Simulation summary

compound & space group & system & functional & remark & result & experiment \\
\hline
Na2TlNbO4 & I-42m & -1% biaxial strain in the (001) plane & r2SCAN & - & calculated band gap 3.83 eV & - \\
hexagonal Y$_{2}$CTe & No. 194 & - & r2SCAN & - & sunlight absorbed by an opaque piece 65 %; daylight through a 10 nm film 36 %; width of hyperbolic range 0.00 eV; mean interband ε2 from 800 to 2500 nm 4.7 & - \\
triclinic C$_{12}$H$_{12}$Ho$_{2}$N$_{2}$O$_{16}$ & No. 2 & - & r2SCAN+rVV10 & - & mean Bader charge (N) -1.30 e; mean Bader charge (H) 0.28 e; mean Bader charge (Ho) 2.33 e; mean Bader charge (C) 1.25 e; mean Bader charge (O) -1.28 e & - \\
SrNiAuSn2 & P4/nmm & - & r2SCAN & - & states at the Fermi level per eV per atom of its element (Sr 4d) 0.40; states at the Fermi level per eV per atom of its element (Ni 3d) 0.42; states at the Fermi level per eV per atom of its element (Au 5d) 0.10; states at the Fermi level per eV per atom of its element (Sn 5s) 0.044; states at the Fermi level per eV per atom of its element (Sn 5p) 0.44 & - \\
monoclinic K$_{2}$GeTe$_{4}$ & No. 14 & - & r2SCAN+rVV10 & - & volume 36.7 Å³/atom & volume 37.42 Å³/atom (diffraction) \\
hexagonal CaLa$_{4}$Si$_{3}$O$_{13}$ & No. 173 & - & r2SCAN & - & energy above hull 0.0 meV/atom; cohesive energy 6.84 eV/atom; density 5.12 g/cm³ & - \\
orthorhombic Y-Zr-Zn compound YZr$_{5}$Zn$_{6}$ & No. 71 & - & r2SCAN & - & mean Bader basin volume (Y) 15.8 Å³; mean Bader basin volume (Zr) 17.4 Å³; mean Bader basin volume (Zn) 20.8 Å³ & - \\
Tm2Co3Si5 & C2/c & - & r2SCAN & - & states at the Fermi level 0.37 per eV per atom & - \\
rhombohedral strontium titanium fluoride (SrTiF$_{6}$) & No. 148 & - & PBEsol & - & lowest optical phonon at the zone centre (negative if imaginary) 17.47 cm⁻¹; mean electronic relative permittivity 2.071; long-wavelength refractive index (mean over directions) 1.439; birefringence (extraordinary less ordinary index) 0.000 & - \\
orthorhombic barium iridium oxide (Ba$_{6}$Ir$_{5}$O$_{16}$) & No. 64 & - & r2SCAN & - & magnetisation 0.029 T; spin polarisation at Fermi level -66 % & - \\
orthorhombic titanium ruthenium carbide (TiRuC) & No. 31 & - & HSE06 & doubtful: it includes the strain energy of another functional's geometry & formation energy -0.57 eV/atom & - \\
monoclinic BaPt(SO$_{4}$)$_{2}$ & No. 12 & valence-band holes & r2SCAN + spin-orbit coupling & The holes are so heavy that they may hop rather than move in bands, which the calculation assumes & Seebeck coefficient at 300 K (doping 1e+18 per cm³) 743 μV/K; Seebeck coefficient at 300 K (doping 1e+19 per cm³) 544 μV/K; Seebeck coefficient at 300 K (doping 1e+20 per cm³) 346 μV/K; Seebeck coefficient at 300 K (doping 1e+21 per cm³) 146 μV/K & - \\
tetragonal CrMn$_{2}$AsN & No. 121 & - & r2SCAN & - & elastic constant (C11) 135 GPa; elastic constant (C12) 36.6 GPa; elastic constant (C13) 71.8 GPa; elastic constant (C33) 185 GPa; elastic constant (C44) 45.2 GPa; elastic constant (C66) 70.5 GPa & - \\
X2-Y2SiO5 & C2/c & Cl on O's site, site 8f at 0.09 0.5 0.14 & r2SCAN with HSE06 band edges & - & emission width at 300 K (hole capture at charge -1) 0.80 eV & - \\
scheelite-type YVO$_{4}$ & - & at 300 K & r2SCAN & - & frequency below which heat is carried (50%) 87 cm-1; frequency below which heat is carried (90%) 235 cm-1 & - \\
amorphous Hf52Al48 oxynitride with 46% N & - & - & r2SCAN with HSE06's shift & a learned potential made the glass & calculated Tauc gap 3.659 eV; refractive index at 633 nm 2.229 & - \\